Simulation summary

compound	space group	functional	estimated position of the lowest-energy 4f–5d absorption of trivalent cerium [eV]
BaSrSF<sub>2</sub>	I4mm, #107	r2SCAN+U ΔSCF, scaled to measurement	3.07
Li<sub>8</sub>Sr<sub>3</sub>Ca<sub>3</sub>Si<sub>4</sub>N<sub>12</sub>	P1, #1	r2SCAN+U ΔSCF, scaled to measurement	1.78
Cs<sub>2</sub>CaH<sub>2</sub>F<sub>2</sub>	I4/mmm, #139	PBEsol ΔSCF, scaled to measurement	3.31
NaGdO<sub>2</sub>	I4<sub>1</sub>/amd, #141	r2SCAN+U ΔSCF, scaled to measurement	3.00